With r²SCAN+rVV10, we obtain for Ni5IrTe12 (C2/m, no. 12) a shortest Ni–Te distance of 2.55 angstrom and a shortest Ir–Te distance of 2.64 angstrom. Calculations on Lu4InGaN6 (P2/m) with PBEsol (remark: doubtful) yield a static dielectric constant ε0 of 63.5. Calculations on conduction-band electrons in rhombohedral Sb2Se3 with HSE06 with spin–orbit coupling yield a Seebeck coefficient at 600 K and a carrier concentration of 1e+18 cm⁻³ of -173 μV K⁻¹, a Seebeck coefficient at 600 K and a carrier concentration of 1e+19 cm⁻³ of -176 μV K⁻¹ and a Seebeck coefficient at 600 K and a carrier concentration of 1e+20 cm⁻³ of -88 μV K⁻¹. Calculations on BaSrCaBr6 (P-31c) with r²SCAN+rVV10 yield a Sr quadrupolar coupling magnitude of 8.73 MHz, a highest zero-field quadrupole resonance frequency of the Sr nuclei of 1.46 MHz, an electric field gradient (EFG) Vzz at calcium nuclei of 0.036 ×10²¹ V/m², a quadrupole asymmetry parameter for calcium of 0.00, a Ca quadrupolar coupling magnitude of 0.036 MHz and a highest zero-field quadrupole resonance frequency of the Ca nuclei of 0.008 MHz. With r2SCAN, we obtain for a random substitutional alloy of Rh0.5Co0.5Al (Pm-3m, no. 221) a formation enthalpy of -0.83 eV/atom. With DD-RSH-CAM, we obtain for CsRbMg3SiAs4 (P2, no. 3) (under +1.5% shear between [010] and [100]) a theoretical Eg of 2.06 eV. Calculations on Cu3P11 (Cm) with r2SCAN yield a C46 of -6.3 GPa. Calculations on V4MnIr5 (P4/mmm, no. 123) with rMS-RPBEl yield a magnetization M of 0.25 μ_B/atom. With r2SCAN, we obtain for Y2ZrN3 (I4/mmm, no. 139) a modulus of rigidity of 144 GPa and a Young's modulus (Y) of 345 GPa. Calculations on Li6SeBr2Cl2 (C2/m, no. 12) with r2SCAN yield a formation enthalpy of -1.70 eV/atom. Calculations on a chlorine–carbon defect pair (Cl_O–C_O) in β-Ga2O3 (C2/m, no. 12) with HSE06 yield a complex binding energy (C_O[0] + Cl_O[+] -> (C_O–Cl_O)[+], positive if bound) of 0.18 eV and a complex binding energy (C_O[2−] + Cl_O[+] -> (C_O–Cl_O)[−], positive if bound) of 1.39 eV. Calculations on Tl2UO6(01-11) surface (P321, no. 150) with r2SCAN yield a surface energy of 0.73 J/m². Calculations on NaAlH4 (Cmcm, no. 63) with HSE06 yield a theoretical direct gap Eg^dir of 6.19 eV and a theoretical E_gap with SO coupling of 6.03 eV. Calculations on In4SnSb2Se (Aem2) with r2SCAN yield a cell volume per atom of 34.3 Å³/atom. Calculations on Lu2NiSi6(001) surface (C2/m, no. 12) (non-spin-polarized) with r2SCAN yield a surface energy of 1.78 J/m². With r²SCAN and r²SCAN+rVV10, we obtain for TaS4 (C2/c, no. 15) a static dielectric constant ε0 of 7.7. With r2SCAN, we obtain for FeCo(331) surface (Fd-3m, no. 227) a surface energy of 2.68 J/m². With r2SCAN, we obtain for K3Na2HgF9 (P-3m1, no. 164) an electric field gradient (EFG) Vzz at sodium nuclei of 0.197 ×10²¹ V/m², a quadrupole asymmetry parameter for sodium of 0.00, a Na quadrupolar coupling magnitude of 0.495 MHz and a highest zero-field quadrupole resonance frequency of the Na nuclei of 0.248 MHz. Calculations on LaNiCN (P4/nmm) with r2SCAN yield a mean Bader effective charge QB of La of 1.67 e, a mean Bader effective charge QB of Ni of 0.25 e, a mean Bader effective charge QB of C of -0.33 e and a mean Bader effective charge QB of N of -1.59 e. As measured, Ti3Ag (P4/mmm) has a volume of 17.31 Å³/atom (diffraction). Calculations on Ti3Ag (Pm-3n) with PBEsol yield a cell volume per atom of 16.3 Å³/atom. With r2SCAN, we obtain for Ba3Pd4Zn2 (C2/m, no. 12) a DOS(EF) of 0.51 per eV per atom. With MACE-MPA-0 (machine-learned potential), we obtain for LaSc3As2P2 (Cmmm, no. 65) ((1+1) SL) a cell volume per atom of 21.9 Å³/atom. With r²SCAN+rVV10, we obtain for TiNb2Te2Se4 (Cm, no. 8) a N_3d(EF) of Ti in states/(eV·Ti atom) of 0.50, a N_4d(EF) of Nb in states/(eV·Nb atom) of 0.99, a N_5s(EF) of Te in states/(eV·Te atom) of 0.001, a N_5p(EF) of Te in states/(eV·Te atom) of 0.15 and a N_4p(EF) of Se in states/(eV·Se atom) of 0.11. Calculations on antisite oxygen on the nitrogen site in non-crystalline Hf18.18Si18.18N18.18O45.45 (mean across sites, Fermi energy at the valence band edge, with molecular O2 and molecular N2 as reference states) with r2SCAN (remark: the same calculation in HSE06 failed its lab check in oxides; a learned potential made the glass) yield a formation energy E^f[X^q] at q = +1 of -4.41 eV, a formation energy E^f[X^q] at q = 0 of -1.53 eV and a formation energy E^f[X^q] at q = -1 of 1.49 eV.